Computed values

| Compound | Space group | Theory | Hydrostatic bulk modulus [GPa] | experiment |
|---|---|---|---|---|
| VZnAgO4 | I-4 | r2SCAN meta-GGA | 63.3 | - |
| LuPrO3 perovskite | - | r2SCAN meta-GGA | 156 | - |
| BiLuO3 | R-3 | r2SCAN meta-GGA | 85.9 | - |
| FeMgYLa2 | P4/mmm | r2SCAN meta-GGA | 37.1 | - |
| CrAsSe4 | C2/m | r2SCAN+rVV10 | 23.0 | - |
| Ta2O5 | Pmmn | r2SCAN meta-GGA | 214 | - |
| V2Nb2SrO11 | Cm | r2SCAN meta-GGA | 74.2 | - |
| Mg6ScY2 | P6/mmm | r2SCAN meta-GGA | 41.1 | - |
| ScAsS3 | Pnma | r2SCAN+rVV10 | 24.8 | - |
| Ta5S8 | C2/m | r2SCAN+rVV10 | 66.6 | - |
| In2S3 | I41md | r2SCAN+rVV10 | 21.3 | In2S3 (I41/amd): bulk modulus 57 GPa (powder, 300 K, synchrotron X-ray diffraction in a diamond anvil cell) |
| Ca2Sb2O8 | P-1 | r2SCAN meta-GGA | 96.8 | - |
| Co5Ca2B4 | Fmmm | r2SCAN meta-GGA | 167 | - |
| Al2NbTi3 | P-3m1 | r2SCAN meta-GGA | 130 | - |
| Ga3PTe3 | Cm | r2SCAN+rVV10 | 46.0 | - |
| HfSe3O9 | Cc | r2SCAN meta-GGA | 46.9 | - |